Calculated properties

Task: estimate the r2SCAN result for Nb₂W₃ (space group No. 139).
Answer: calculated electronic band gap 0.00 eV

Task: estimate the HISS result for YSi₂ (space group No. 191) (ε = +3.6% along [11̄00], all other strain components zero).
Answer: calculated electronic band gap 0.00 eV
As measured, unstrained YSi2 (phase not stated) has a band gap of 0 eV (metallic, no gap).

Q: What does HSE06 give for Cs₂AgBiBr₆ (space group No. 225) (under an applied pressure of 6 GPa)?
A: The calculated electronic band gap is 1.82 eV.
Experiment gives Cs2AgBiBr6 (cubic double perovskite, Fm-3m) at ambient pressure a band gap of 2.22 eV (powder, UV-Vis absorption).

Task: estimate the HSE06 result for LaRuO4F (space group C2/m).
Answer: calculated electronic band gap 2.35 eV

Q: What does r2SCAN+SOC give for Fr₂CdTe₂ (space group No. 72)?
A: The calculated electronic band gap is 1.90 eV.

Q: What does HSE06 give for Sr2Ir4SnGe3 (space group P-4m2)?
A: The calculated electronic band gap is 0.00 eV.

Q: What does HSE06 give for Lu(OH)₂Br (space group No. 11)?
A: The calculated electronic band gap is 5.37 eV.

Q: What does HSE06 give for Sm₃MnAlS₇ (space group No. 173) (remark: 4f levels left out)?
A: The calculated electronic band gap is 2.84 eV.